Calculated properties

Within r2SCAN, Na4SnS4 (space group P-421c) is found to have a Pugh's ductility index (B/G) of 2.15, a longitudinal sound velocity v_L of 3.98 km/s, a transverse sound velocity of 2.13 km/s, a Debye sound velocity v_D of 2.38 km/s, a T_D of 247 K and a theoretical minimum κ_L of 0.56 W/m-K. AuCu2Zr3 (space group P4mm) was studied in r2SCAN, where its plasma energy equals 3.05 eV, its root-mean-square Fermi velocity equals 3.30 ×10⁵ m/s, its electrical resistivity times electron MFP equals 18.8 ×10⁻¹⁶ Ω m², its smallest intraband plasma frequency equals 2.33 eV, its Drude plasma energy (maximum over directions) equals 3.35 eV and its best-axis ρλ equals 15.4 ×10⁻¹⁶ Ω m². Within HSE06, Mg on Ga's site next to Si on Ga's site in zinc-blende GaAs (space group F-43m) is found to have a spin magnetic moment in the 0 charge state of 0 μ_B. Within r2SCAN, Ca2UPuN4 (space group P2/m) is found to have a PDOS(E_F) of calcium 3d orbitals per eV per atom of Ca of 0.097, a PDOS(E_F) of uranium 6d orbitals per eV per atom of U of 0.062, a PDOS(E_F) of uranium 5f orbitals per eV per atom of U of 0.30, a PDOS(E_F) of plutonium 6d orbitals per eV per atom of Pu of 0.12, a PDOS(E_F) of plutonium 5f orbitals per eV per atom of Pu of 0.79 and a PDOS(E_F) of nitrogen 2p orbitals per eV per atom of N of 0.008. Within r2SCAN, Sn2ZnBeAs4 (space group I-4) (300 K) is found to have a phonon frequency below which 50% of the heat is carried of 46 cm-1 and a phonon frequency below which 90% of the heat is carried of 91 cm-1. As measured, CrMgO4 (Cmcm) has a volume of 11.78 Å³/atom (diffraction). CrMgO4 (space group Cmcm) was studied in r2SCAN, where its volume equals 12.1 Å³ per atom. SrCdO2 (space group I41/amd) was studied in r2SCAN, where its mass density equals 6.41 g/cm^3, its formation energy with respect to competing phases equals 12 meV/atom and its cohesive energy per atom equals 4.25 eV atom⁻¹. SnTe2 (space group P63mc) (+3% strain applied along the [0001] axis) was studied in rev-vdW-DF2, where its volume equals 31.7 Å³ per atom. YAlCO (space group P63mc) was studied in r2SCAN (remark: signs depend on the cell's orientation), where its second-harmonic generation coefficient d33 equals -30.1 pm/V and its second-harmonic generation coefficient d31 equals 15.3 pm/V. BeCo2Ge (space group Fm-3m) was studied in r2SCAN, where its ε_2 at 3 eV excluding the intraband (Drude) term equals 10 and its ε_2 at 5 eV excluding the intraband (Drude) term equals 9.1. VTa3Ge2C2 (space group P3m1) was studied in r2SCAN, where its elastic stiffness C11 equals 309 GPa, its elastic stiffness C12 equals 154 GPa, its elastic stiffness C13 equals 170 GPa, its elastic stiffness C33 equals 320 GPa, its elastic stiffness C44 equals 181 GPa and its elastic stiffness C14 equals 7.2 GPa. Within r2SCAN, Ag10Pd2Ba (space group Fmmm) is found to have an optical dielectric constant (real part, 633 nm) of -10 and an imaginary part of the dielectric function at 633 nm of 9.5.